Within HSE, Bi$_2$Cs$_2$Zr (No. 72) is found to have a calculated band gap of 0.63 eV.
Within r²SCAN, Co$_9$MnV$_2$ (No. 123) is found to have a calculated band gap of 0.00 eV.
C2H6N10S2 (P-1) (-0.5% biaxial strain in the (001) plane) was studied in HLE16, where its calculated band gap equals 2.52 eV.
AlPt$_2$SbZr$_2$ (No. 122) was studied in HSE, where its calculated band gap equals 1.44 eV.
CdMg$_4$Te$_5$ (No. 82) was studied in DD-RSH-CAM with spin-orbit coupling, where its calculated band gap equals 3.29 eV.
the AsGa$_2$InSb$_2$(100) surface (No. 44) (8.6 Å thick) was studied in TASK, where its calculated band gap equals 1.53 eV.
Within HSE06+D3, IOSc (No. 12) (-1% (100) biaxial strain) is found to have a calculated band gap of 3.09 eV.
GeNaP (No. 186) was studied in r²SCAN, where its calculated band gap equals 0.83 eV.
CoRh$_2$ (No. 12) (under uniaxial strain of +1.5% in the [010] direction) was studied in GGA-PBEsol, where its calculated band gap equals 0.00 eV.
Within HSE, BaLaPt$_4$ (No. 216) (in the CaLaPt$_4$ lattice) is found to have a calculated band gap of 0.00 eV.
Within r2SCAN+D3(BJ), FeNb$_2$S$_6$ (No. 9) is found to have a calculated band gap of 0.00 eV.
Within HSE, S$_3$UY (No. 62) is found to have a calculated band gap of 0.35 eV.
GeI2 (R-3m) was studied in HSE, where its calculated band gap equals 2.59 eV. Experimentally, GeI2 (P-3m1) has a band gap of 2.59 eV (optical measurement).
K$_7$Nb$_8$O$_{24}$ (No. 221) was studied in r²SCAN, where its calculated band gap equals 0.00 eV.
Within HSE, Cl$_8$HgMn$_2$Tl (No. 2) is found to have a calculated band gap of 0.48 eV.
As$_4$GeSr$_4$ (No. 218) was studied in HSE, where its calculated band gap equals 1.41 eV.
Ag$_6$Ge$_2$O$_7$ (No. 4) (under uniaxial strain of +2% in the [001] direction) was studied in HISS, where its calculated band gap equals 1.89 eV.
zinc blende AlAs was studied in DD-r2SCANH with spin-orbit coupling, where its calculated band gap equals 2.25 eV. In the lab, it shows a band gap of 2.23 eV (sphalerite, 298 K).
AlCu$_4$Ga$_3$Te$_8$ (No. 81) was studied in HSE, where its calculated band gap equals 1.51 eV. As measured, CuAl0.25Ga0.75Te2 (alloy, I-42d) has a band gap of 1.34 eV (nanostructure).
Within r2SCAN+rVV10, Pd2Se2IBr3 (Pm) (lattice parameters set to Pd2Te2IBr3 values) is found to have a calculated band gap of 0.33 eV.
Within r²SCAN, BiIn$_2$Pt$_3$ (No. 63) is found to have a calculated band gap of 0.00 eV.
Co$_2$LaLuSi$_2$ (No. 74) (under uniaxial strain of -2.4% in the [100] direction) was studied in HSE (remark: doubtful), where its calculated band gap equals 0.20 eV.
Cr$_3$MnSe$_8$ (No. 166) was studied in HSE, where its calculated band gap equals 0.00 eV.
CaO$_4$Tm$_2$ (No. 62) was studied in HSE (remark: 4f levels left out), where its calculated band gap equals 5.48 eV.